Simulation summary

Q: What does r2SCAN give for LaNi2P4 (I4/mmm)?
A: The imaginary dielectric function ε2 (interband only) at 0.5 eV is 6.7, the imaginary dielectric function ε2 (interband only) at 0.75 eV is 14, the imaginary dielectric function ε2 (interband only) at 1 eV is 22, the imaginary dielectric function ε2 (interband only) at 1.25 eV is 26, the imaginary dielectric function ε2 (interband only) at 1.5 eV is 19 and the imaginary dielectric function ε2 (interband only) at 2 eV is 17.

Q: What does r2SCAN give for B2 RhSc?
A: The density ρ is 7.42 g/cc, the energy above the lowest-energy combination of other phases is -132 meV per atom, the cohesion energy is 5.81 eV/atom and the density of states at the Fermi energy is 0.27 per eV per atom.

Q: What does SevenNet-l3i5 (machine-learned potential) give for B6La (Pm-3m)?
A: The V/N is 10.3 Å3/atom.
Experimentally, it has a volume of 10.26 Å³/atom (diffraction).

Task: estimate the r2SCAN+rVV10 result for CdCsGdSe3 (Cmcm) (remark: without LO-TO splitting).
Answer: highest optical phonon frequency at Γ 209 cm⁻¹

Task: estimate the PBEsol result for In2MgN4Sn (I-42m).
Answer: V/N 14.7 Å3/atom

Task: estimate the r2SCAN+U result for BiFe2O6Y (R3).
Answer: Vzz(Y) 6.95 ×10²¹ V/m², (Vxx − Vyy)/Vzz at the Y site 0.00, Vzz(Bi) -7.46 ×10²¹ V/m², (Vxx − Vyy)/Vzz at the Bi site 0.00, Bi quadrupolar coupling constant CQ (absolute value) 76.1 MHz and highest nuclear quadrupole resonance frequency of bismuth 12.7 MHz

Q: What does r2SCAN+rVV10 give for C5H5AgO4 (P2_1)?
A: The C11 is 27.8 GPa, the C12 is 14.5 GPa, the C13 is 14.2 GPa, the C22 is 27.3 GPa, the C23 is 10.7 GPa and the C33 is 27.1 GPa.

Task: estimate the r2SCAN result for Cu2ZnZr (Fm-3m).
Answer: rms atomic displacement of zirconium per Cartesian direction at 298 K 0.083 Å, rms atomic displacement of copper per Cartesian direction at 298 K 0.106 Å and rms atomic displacement of zinc per Cartesian direction at 298 K 0.085 Å

Task: estimate the r2SCAN+SOC result for As2BaCa2 (P-3m1).
Answer: undoped conductivity σ divided by scattering time τ at 900 K 0.00045 ×10¹⁸ per Ω m s

Task: estimate the PET-MAD-S 1.6 (machine-learned potential) result for SrSnZnSb2 (Cmc21) (on the lattice of BaSnZnSb2).
Answer: wavenumber of the lowest-lying optical phonon at the Brillouin zone centre (negative if imaginary) 37.30 cm⁻¹

Task: estimate the r2SCAN+U result for Sc2VMoO6 (R3).
Answer: rms atomic displacement of scandium per Cartesian direction at 0 K 0.040 Å, rms atomic displacement of vanadium per Cartesian direction at 0 K 0.037 Å, rms atomic displacement of molybdenum per Cartesian direction at 0 K 0.031 Å and rms atomic displacement of oxygen per Cartesian direction at 0 K 0.053 Å

Q: What does r2SCAN give for melilite-type Ba2Ge2OS6Zn?
A: The clamped-ion dielectric permittivity ε(∞) is 4.42, the vibrational part of the static dielectric constant is 3.96, the refr. index is 2.10, the double refraction is 0.042, the below-gap reflectance is 0.126 and the optical polarizability is 38.3 Å³ per formula unit.